Computed values

amorphous lanthanum hafnium aluminum oxide (La0.47Hf0.3Al0.23O1.65) | r2SCAN+rVV10 (remark: a learned potential made the glass) | minimum thermal conductivity κ_min at room temperature from the Cahill model 0.81 W m-1 K-1 | high-temperature limit of the Cahill-Pohl minimum thermal conductivity 0.89 W m-1 K-1 | longitudinal sound velocity 4.67 km/s | shear wave velocity 2.38 km/s
TlGeSe in R-3m, #166 | r2SCAN+rVV10 | net spin moment 0.00 μ_B/atom
Zn4BeSi2O10 in P21, #4 | r2SCAN meta-GGA | modulus of rigidity 40 GPa | Young's modulus 108 GPa
Ag5IrSc6 in Cmmm, #65 | r2SCAN meta-GGA | DOS at the Fermi level (SOC included) 0.64 per eV per atom
PtTaS5 in Cmcm, #63 | r2SCAN+SOC (remark: The undoped crystal's own electrons and holes change the coefficient by 10 μV/K or more up to 10²⁰ per cm³ at 300 K, up to 10²¹ at 600 K and up to 10²¹ at 900 K, and the second set's often at heavier doping and lower temperature too. Those values hang on the overlap, and on giving electrons and holes the same relaxation time. r2SCAN can close a real gap. HSE06 gives these bands no gap) | relaxation-time-normalized electrical conductivity of the undoped crystal parallel to the a axis at room temperature 200 ×10¹⁸ per Ω m s | relaxation-time-normalized electrical conductivity of the undoped crystal parallel to the a axis at 600 K 200 ×10¹⁸ per Ω m s | relaxation-time-normalized electrical conductivity of the undoped crystal parallel to the a axis at 900 K 210 ×10¹⁸ per Ω m s | σb/τ (undoped, 300 K) 5.2 ×10¹⁸ per Ω m s | σb/τ (undoped, 600 K) 5.8 ×10¹⁸ per Ω m s | σb/τ (undoped, 900 K) 6.3 ×10¹⁸ per Ω m s
Ni2CoTeO6 in R3, at 600 K | r2SCAN+U | 50% thermal conductivity accumulation frequency 71 cm-1 | 90% thermal conductivity accumulation frequency 152 cm-1
Sn5CrHf12C6 in P-62m, #189, double counting: fixed, bands: r2scan, kelvin: 600 | r2SCAN+DMFT at 600 K with a fixed double counting, paramagnetic | energy gap from paramagnetic DMFT 0.0 eV | long-time μ_loc (DMFT) 3.97 μB | instantaneous local moment from dynamical mean-field theory 4.13 μB
AlB5N5Sb in P-6m2, #187 | rev-vdW-DF2 | ΔHf 2.27 eV per atom
(110) RhNbP surface in Pnma, #62 | r2SCAN meta-GGA | vacuum work function 4.48 eV
Ga2Ti5 in P21/m, #11 | GGA-PBEsol | D_calc 5.70 g/cm3 | decomposition energy (negative if stable) 29 meV per atom | total DOS at the Fermi energy 0.77 per eV per atom
NiNbTaP in P21/m, #11 | r2SCAN meta-GGA | unscreened plasma energy of the conduction electrons 3.51 eV | unscreened plasma energy (minimum over polarisation directions) 2.89 eV | lowest plasmon energy ħω_pl 20.76 eV | αs (opaque sample) 46 % | luminous transmittance of a 10 nm thick film 21 % | width of the hyperbolic region 0.00 eV
ZrSe5 in Cmcm, #63, ε = -2.4% along [001], all other strain components zero | r2SCAN+D3(BJ) | strain energy 3.915 meV per atom | uniaxial stress (+ tensile, − compressive) -2.057 GPa
PbRb2O3 in Pnma, #62 | r2SCAN meta-GGA | elastic stiffness C44 13.3 GPa | elastic stiffness C55 24.4 GPa | elastic stiffness C66 9.9 GPa
Ga8Cu4Ca in I4/mmm, #139 | r2SCAN meta-GGA | unscreened plasma energy of the conduction electrons 5.52 eV | unscreened plasma energy (minimum over polarisation directions) 5.45 eV | lowest plasmon energy ħω_pl 14.44 eV | −ε1/ε2 at 633 nm 0.70 | αs (opaque sample) 26 % | luminous transmittance of a 10 nm thick film 12 %
Ga2Zn15La2 in R-3m, #166 | r2SCAN meta-GGA | lanthanum 5d occupation number per atom 3.3 | centroid of the occupied La 5d PDOS (EF = 0) -2.44 eV | lanthanum 4f occupation number per atom 0.2 | centroid of the occupied La 4f PDOS (EF = 0) -1.66 eV | zinc 3d occupation number per atom 10 | centroid of the occupied Zn 3d PDOS (EF = 0) -7.91 eV
MgCa2O3 in P-3m1, #164 | r2SCAN meta-GGA | percent expansion of the a axis for 1% volume expansion 0.35 | Δc/c0 in percent at a ΔV/V0 of 1% 0.31
SnTl2I6 in Fm-3m, #225 | HSE06 hybrid DFT | calculated Eg^dir 0.60 eV
LaSeCl in Pnma, #62 | r2SCAN+rVV10 | energy above the convex hull 0.0 meV per atom | crystal binding energy relative to isolated atoms 5.36 eV per atom | D_calc 5.59 g/cm3
Cd3Ca7N2 in Cmmm, #65 | r2SCAN meta-GGA | Ca 3d projected DOS at the Fermi level (states/eV per Ca atom) 0.26 | Cd 4d projected DOS at the Fermi level (states/eV per Cd atom) 0.003 | N 2p projected DOS at the Fermi level (states/eV per N atom) 0.066
AlPt2Ti2Sb in I-42d, #122 | GGA-PBEsol | net spin moment 0.00 μ_B/atom
BaFeF4 in Cmc21 | r2SCAN+U | electron mass parallel to the a-axis 0.97 m₀ | electron effective mass along the c axis 1.0 m₀ | me* along b 1.1 m₀
high-temperature hexagonal barium aluminate | r2SCAN meta-GGA | calculated bandgap 4.54 eV; vs expt.: BaAl2O4 (P63): optical gap 6.5 eV (roughly, at 10 K, by ultraviolet excitation spectroscopy, on a powder)
DyNi4Cd in F-43m | r2SCAN meta-GGA | ΔHf -0.34 eV per atom
Zn3Pt2NiY3 in P-62m, #189 | r2SCAN meta-GGA | plasma frequency 4.01 eV | rms band velocity at the Fermi level 3.96 ×10⁵ m/s | bulk resistivity × electron mean free path 13.7 ×10⁻¹⁶ Ω m² | minimum unscreened plasma frequency 3.26 eV | plasma frequency along the direction where it is highest 5.19 eV | figure of merit ρλ along the optimal transport axis 8.16 ×10⁻¹⁶ Ω m²